First-principles data

[r2SCAN+rVV10] RuSrP (space group P4/nmm): magnetic moment = 0.00 μB per atom
[DFT-r2SCAN] Cd2NaSbTe (space group P-3m1): density = 5.44 g/cm³, energy above competing phases = -5 meV/atom, cohesive energy = 2.11 eV/atom
[DFT-PBEsol] RhNiH2 (space group R-3m): formation energy = -0.07 eV per atom
[r2SCAN+D3] NaNH2 (space group Pmmn): volume = 9.0 Å³ per atom; vs measured: NaNH2 (Fddd): volume = 11.79 Å³/atom (diffraction)
[DFT-r2SCAN] NbAuI6 (space group R-3): density = 6.09 g/cm³, energy above competing phases = 89 meV/atom, cohesive energy = 2.52 eV/atom
[PET-OMAD-S (machine-learned potential)] PtTiSi (space group F-43m) (remark: without LO-TO splitting): highest zone-center phonon = 301 cm⁻¹
[DFT-PBEsol] zinc-blende ZnSe (space group F-43m), at 0.5 GPa: mean lattice thermal conductivity at 300 K = 20.96 W/(m K), mean lattice thermal conductivity at 300 K with a single isotope of each element = 22.09 W/(m K); vs measured: ZnSe (F-43m) at ambient pressure: thermal conductivity = 18 W/(m K) (polycrystal, CVD)
[r2SCAN+rVV10, from the optical spectrum] Sn2Nb (space group Fddd): plasma energy of the free electrons = 3.29 eV